Computed values

formula, space group, system, method, remark, volume per atom [Å³ per atom], measured
CrTa2S2, I4/mmm, -, r²SCAN, -, 17, -
Rb3Ag2CdCl9, P-3m1, -, r²SCAN+rVV10, -, 26, -
ilmenite-type NiTiO3, -, -, rigid-ion Morse (force field), -, 10, volume 10.11 Å³/atom (diffraction)
LaCr2Si2C, "P4/mmm, No. 123", -, GGA-PBEsol, -, 14, -
MnVSe3F, "C2/m, No. 12", -, r²SCAN+rVV10, -, 19, -
Pb5SSeTe3, "R3m, No. 160", -, MACE-MPA-0 (machine-learned potential), doubtful: it relaxed to a cell whose proportions differ from the given one's by over 8%, 43, -
Al4N3As, "Pmm2, No. 25", -, r²SCAN, -, 13, -
CsSmGeSe4, "P212121, No. 19", -, r²SCAN, -, 32, "volume 31.04 Å³/atom (298 K, diffraction)"
V2Sn, I4/mmm, -, HSEsol, -, 15, -
Na2AuAs, "Cmcm, No. 63", -, r²SCAN, -, 22, -
Sr3YZn4, "P4/mmm, No. 123", -, r²SCAN, -, 27, -
β-PbO2, P42/mnm, -, r²SCAN, -, 14, volume 13.88 Å³/atom (diffraction)
Sc3RhNi2, P4/mmm, -, MACE-MPA-0 (machine-learned potential), -, 16, -
Cs2Na2CeS4, "C2/m, No. 12", -, r²SCAN+rVV10, -, 29, -
Sr2Pt2Al, "C2/c, No. 15", -, r²SCAN, -, 24, -
β-quartz SiO2, -, +0.8% [0001] uniaxial strain, PET-OMat-S+D3(BJ) (machine-learned potential), -, 14, unstrained SiO2 (P6222): volume 13.23 Å³/atom (diffraction)
WTi3Se8, "P-6m2, No. 187", -, rev-vdW-DF2, -, 22, -
In4Al2PAs5, P3m1, -, HSE, -, 26, -
WTi2Si2C5, R3m, -, r²SCAN, -, 12, -
Mg5P2Te2, "P-3m1, No. 164", -, r²SCAN+rVV10, -, 26, -
ScNiSb2, "P4/nmm, No. 129", -, r²SCAN, -, 20, -
skutterudite BaRu4Sb12, -, -, r²SCAN, -, 24, -
Gd2O3, "C2/m, No. 12", -, r²SCAN, -, 14, Gd2O3 (Ia-3): volume 15.70 Å³/atom (diffraction)
Al2B2SbAs3, "Cm, No. 8", -, r²SCAN, -, 19, -
MoW, "P4/mmm, No. 123", 3/3 SL, GGA-PBEsol, -, 16, -
KTmSe2, R-3m, -, SevenNet-l3i5 (machine-learned potential), -, 29, -
ScNi2Cu4, "I4/mmm, No. 139", -, r²SCAN, -, 13, -
inverse Heusler Fe2CoGa, -, -, revPBE+D3, -, 11, Fe2CoGa (Fm-3m): volume 11.99 Å³/atom (diffraction)
Sn8Bi, I4/mmm, -, r²SCAN, -, 28, -
Mn2S3, "R-3c, No. 167", -1.5% equibiaxial strain in (0001), GGA-PBEsol, -, 14, -
anti-Ruddlesden-Popper Sr4Sb2O, "I4/mmm, No. 139", -, r²SCAN+rVV10, -, 30, -
LiPaU2S4, "P2/m, No. 10", -, r²SCAN, -, 21, -